First-principles data

At the r2SCAN level, a (001)-oriented BaLaAlO4 surface in P2_12_12_1, #19 (top layer La, then O) shows a surface energy of 1.09 J/m².
According to r²SCAN with spin–orbit coupling, Zn2Ge2AsP3 in C2, #5 has a undoped carriers of each sign (900 K) of 2.9e+16 per cm³.
At the r²SCAN+rVV10 level, SbSBr in Pnma, #62 shows a shear modulus of 13.2 GPa, a Young's modulus of 33.4 GPa, a Poisson ratio of 0.27, a density of 4.83 g/cm³, a hydrostatic bulk modulus of 22.7 GPa and a universal anisotropy index of 0.86. Measurements on it find a density of 4.94 g/cm³ (298 K, X-ray).
According to PBEsol+DMFT, NiAg2Mn2O6 in R3, #146 (external pressure of 4 GPa) has a largest lasting moment of a d shell in the paramagnet of 2.932 μB and a largest instantaneous moment of a d shell of 3.115 μB.
At the r2SCAN level, Pt2ZnIn2 in P-3m1, #164 shows a calculated band gap of 0.00 eV.
At the r²SCAN+U level, SrFe(AsO4)2 in C2/m shows an elastic constant (C46) of 27.7 GPa.
At the HSE06 level, AcGaF6 in R-3m, #166 shows a calculated smallest direct gap of 8.557 eV.
At the vdW-DF2 level, TiZr3S6Se2 in R-3m shows an energy of formation of -1.59 eV per atom.
According to B3LYP, Ca16PdSn15O48 in R3 has an energy of formation of -2.33 eV per atom.
According to r2SCAN, Cu2PdGeSe4 in I-42m, #121 has a states at the Fermi level per eV per atom of its element (Cu 3d) of 0.35, a states at the Fermi level per eV per atom of its element (Pd 4d) of 1.23, a states at the Fermi level per eV per atom of its element (Ge 4s) of 0.029, a states at the Fermi level per eV per atom of its element (Ge 4p) of 0.072 and a states at the Fermi level per eV per atom of its element (Se 4p) of 0.60.
At the PBEsol level, the (11-20) surface of RaCa2As2 in P-3m1 (4.9 Å film) shows a surface electron affinity of 2.34 eV.
According to r2SCAN, MgMo3B8 in Fmmm, #69 has a shear modulus of 193 GPa and a Young's modulus of 471 GPa.
According to r2SCAN, Zn3Hg3Se2S4 in Cm, #8 has a lowest optical phonon at the zone centre (negative if imaginary) of 21.38 cm⁻¹.
At the r2SCAN level, LaVO4 in P4/nbm, #125 shows an isochoric specific heat at 298 K of 0.446 J/(g K).
According to r²SCAN+rVV10, HfNi4As4 in P2_1/m, #11 has an energy of formation of -0.50 eV per atom.
According to r²SCAN+rVV10, amorphous Ta61Nb17Bi11Ge11 oxide (remark: a learned potential made the glass; this method failed its lab check; its conductivities tend to be low) has a Allen-Feldman thermal conductivity at 300 K of 0.642 W/(m K) and a thermal diffusivity at 300 K of 0.302 mm²/s.
At the r2SCAN level, Ti2ZrRh in P4/mmm, #123 (remark: without LO-TO splitting) shows a top optical phonon of 257 cm⁻¹.
At the the study of a defect in HSE06 (with r²SCAN+rVV10's lattice and size correction) level, Mo on Bi's site in skippenite (Bi2TeSe2) in R-3m shows a defect's donor level by HSE06, below the conduction-band bottom of 0.91 eV and a defect's deepest level by HSE06, from the nearer band edge of 0.25 eV.
At the r²SCAN+rVV10 level, Ga2BiAs in I-42d, #122 shows a field gradient Vzz (Ga) of -1.68 ×10²¹ V/m², a field gradient's asymmetry (Ga) of 0.79, a quadrupole coupling size (Ga) of 6.93 MHz, a highest NQR line (Ga) of 3.81 MHz and a field gradient's asymmetry (Bi) of 0.00.
According to r2SCAN, ZrGa2Ge in I4/mmm, #139 has an elastic constant (C11) of 180 GPa, an elastic constant (C12) of 100 GPa, an elastic constant (C13) of 64.8 GPa, an elastic constant (C33) of 130 GPa, an elastic constant (C44) of 20.8 GPa and an elastic constant (C66) of 89.4 GPa.
At the r2SCAN level, Ti5Si3 in contact with AlGaAs2(001) shows an interface energy of 0.820 J/m².
According to r2SCAN, K5Fe8Te10 in I4/m has a net moment of 0.00 μB per atom.
At the r2SCAN level, cubic perovskite SrRuO3 shows a unscreened plasma energy of free electrons of 4.11 eV, a lowest plasmon of 1.65 eV, a width of clear window above plasmon of 0.66 eV, a sunlight absorbed by an opaque piece of 56 %, a daylight through a 10 nm film of 87 % and a mean interband ε2 from 800 to 2500 nm of 0.74. When SrRuO3 (Pnma) is measured, the plasma energy is 3.41 eV (film, Drude-Lorentz fit to ellipsometry).
According to HISS, Nb3W6Ta2Mo in Immm, #71 (external pressure of 3 GPa) has a volume of 16.2 Å³ per atom.